Calculated properties

ordered Mg0.5Cd0.5Te (R3m, No. 160) by r2SCAN+rVV10 -> pressure coefficient of the highest-frequency mode 8.8 cm-1/GPa, mode Grüneisen parameter γ(ω_max) 1.40, minimum mode Grüneisen parameter γ_min (ω ≥ 50 cm-1) 0.7, bulk modulus B 41 GPa
Ba2CaWO6 (I4/m) by r²SCAN -> pressure coefficient of the highest-frequency mode 6.3 cm-1/GPa, mode Grüneisen parameter γ(ω_max) 0.94, minimum mode Grüneisen parameter γ_min (ω ≥ 50 cm-1) 0.35, bulk modulus B 124 GPa
Hf2Ni (I4/mcm, No. 140) by r²SCAN -> pressure coefficient of the highest-frequency mode 4.3 cm-1/GPa, mode Grüneisen parameter γ(ω_max) 2.76, minimum mode Grüneisen parameter γ_min (ω ≥ 50 cm-1) 0.7, bulk modulus B 137 GPa
Mn2Fe3Al3 (Immm, No. 71) by r²SCAN -> pressure coefficient of the highest-frequency mode 4.6 cm-1/GPa, mode Grüneisen parameter γ(ω_max) 1.38, minimum mode Grüneisen parameter γ_min (ω ≥ 50 cm-1) 1.1, bulk modulus B 117 GPa
rhombohedral GeTe by r2SCAN+rVV10 -> pressure coefficient of the highest-frequency mode -5.4 cm-1/GPa, mode Grüneisen parameter γ(ω_max) -1.30, minimum mode Grüneisen parameter γ_min (ω ≥ 50 cm-1) -2.4, bulk modulus B 36 GPa; vs experiment: bulk modulus 49.9 GPa
CaB2C2 (I4/mcm, No. 140) by r²SCAN -> pressure coefficient of the highest-frequency mode 7.2 cm-1/GPa, mode Grüneisen parameter γ(ω_max) 0.62, minimum mode Grüneisen parameter γ_min (ω ≥ 50 cm-1) -0.09, bulk modulus B 112 GPa
SrAs2O6 (P-31m) by r²SCAN -> pressure coefficient of the highest-frequency mode 5.0 cm-1/GPa, mode Grüneisen parameter γ(ω_max) 0.77, minimum mode Grüneisen parameter γ_min (ω ≥ 50 cm-1) 0.22, bulk modulus B 117 GPa
thiospinel NiCo2S4 by r²SCAN -> pressure coefficient of the highest-frequency mode 5.4 cm-1/GPa, mode Grüneisen parameter γ(ω_max) 1.76, minimum mode Grüneisen parameter γ_min (ω ≥ 50 cm-1) -0.2, bulk modulus B 135 GPa
Sr6Ni5O15 (R32, No. 155) by r2SCAN+U -> pressure coefficient of the highest-frequency mode 5.4 cm-1/GPa, mode Grüneisen parameter γ(ω_max) 0.91, minimum mode Grüneisen parameter γ_min (ω ≥ 50 cm-1) 0.46, bulk modulus B 115 GPa
Ba2InO3F (P4/nmm, No. 129) by r²SCAN -> pressure coefficient of the highest-frequency mode 11.8 cm-1/GPa, mode Grüneisen parameter γ(ω_max) 1.82, minimum mode Grüneisen parameter γ_min (ω ≥ 50 cm-1) 0.42, bulk modulus B 90 GPa
Mg2GeO4 (Fd-3m) by r²SCAN -> pressure coefficient of the highest-frequency mode 5.3 cm-1/GPa, mode Grüneisen parameter γ(ω_max) 1.23, minimum mode Grüneisen parameter γ_min (ω ≥ 50 cm-1) 0.02, bulk modulus B 177 GPa; vs experiment: bulk modulus 179 GPa (spinel, single crystal, 298 K, adiabatic)
Heusler Co2MnSb (Fm-3m, No. 225) by r²SCAN -> pressure coefficient of the highest-frequency mode 2.8 cm-1/GPa, mode Grüneisen parameter γ(ω_max) 2.14, minimum mode Grüneisen parameter γ_min (ω ≥ 50 cm-1) 2.05, bulk modulus B 181 GPa
w-BN (P63mc) by r²SCAN -> pressure coefficient of the highest-frequency mode 1.9 cm-1/GPa, mode Grüneisen parameter γ(ω_max) 0.63, minimum mode Grüneisen parameter γ_min (ω ≥ 50 cm-1) 0.23, bulk modulus B 392 GPa; vs experiment: bulk modulus 400 GPa (wurtzite, 300 K)
Cu3Si (Pmmn, No. 59) by r²SCAN -> pressure coefficient of the highest-frequency mode 3.8 cm-1/GPa, mode Grüneisen parameter γ(ω_max) 1.96, minimum mode Grüneisen parameter γ_min (ω ≥ 50 cm-1) 1.79, bulk modulus B 163 GPa
Ta7Ir6B8 (P6/m, No. 175) by r²SCAN -> pressure coefficient of the highest-frequency mode 4.2 cm-1/GPa, mode Grüneisen parameter γ(ω_max) 1.89, minimum mode Grüneisen parameter γ_min (ω ≥ 50 cm-1) 1.05, bulk modulus B 321 GPa
Al2Te5 (C2/m, No. 12) by r2SCAN+rVV10 -> pressure coefficient of the highest-frequency mode 2.1 cm-1/GPa, mode Grüneisen parameter γ(ω_max) 0.10, minimum mode Grüneisen parameter γ_min (ω ≥ 50 cm-1) -0.2, bulk modulus B 18 GPa
CuAlTeSe (I212121, No. 24) by r²SCAN -> pressure coefficient of the highest-frequency mode 6.2 cm-1/GPa, mode Grüneisen parameter γ(ω_max) 1.13, minimum mode Grüneisen parameter γ_min (ω ≥ 50 cm-1) -1.3, bulk modulus B 62 GPa
Fe2AlGe (P4/mmm, No. 123) by r²SCAN -> pressure coefficient of the highest-frequency mode 5.6 cm-1/GPa, mode Grüneisen parameter γ(ω_max) 1.75, minimum mode Grüneisen parameter γ_min (ω ≥ 50 cm-1) 1.1, bulk modulus B 109 GPa
La2O2(CO3) (C2/c) by r²SCAN -> pressure coefficient of the highest-frequency mode 5.5 cm-1/GPa, mode Grüneisen parameter γ(ω_max) 0.40, minimum mode Grüneisen parameter γ_min (ω ≥ 50 cm-1) -4.5, bulk modulus B 115 GPa
CuPN2 (I-42d, No. 122) by r²SCAN -> pressure coefficient of the highest-frequency mode 4.0 cm-1/GPa, mode Grüneisen parameter γ(ω_max) 0.88, minimum mode Grüneisen parameter γ_min (ω ≥ 50 cm-1) 0.3, bulk modulus B 221 GPa
LaIr3Ge2 (P6/mmm, No. 191) by r²SCAN -> pressure coefficient of the highest-frequency mode 2.8 cm-1/GPa, mode Grüneisen parameter γ(ω_max) 2.05, minimum mode Grüneisen parameter γ_min (ω ≥ 50 cm-1) -0.1, bulk modulus B 192 GPa
Bi2MgO4 (C2/m, No. 12) by r²SCAN -> pressure coefficient of the highest-frequency mode -1.2 cm-1/GPa, mode Grüneisen parameter γ(ω_max) -0.13, minimum mode Grüneisen parameter γ_min (ω ≥ 50 cm-1) -0.13, bulk modulus B 57 GPa
Hf2Pd2In (P4/mbm, No. 127) by r²SCAN -> pressure coefficient of the highest-frequency mode 2.7 cm-1/GPa, mode Grüneisen parameter γ(ω_max) 1.88, minimum mode Grüneisen parameter γ_min (ω ≥ 50 cm-1) 1.4, bulk modulus B 146 GPa
kagome-staircase Ni3V2O8 by r2SCAN+U -> pressure coefficient of the highest-frequency mode 3.1 cm-1/GPa, mode Grüneisen parameter γ(ω_max) 0.50, minimum mode Grüneisen parameter γ_min (ω ≥ 50 cm-1) 0.1, bulk modulus B 142 GPa; vs experiment: bulk modulus 139 GPa (orthorhombic kagome staircase, 300 K, high-pressure synchrotron powder XRD)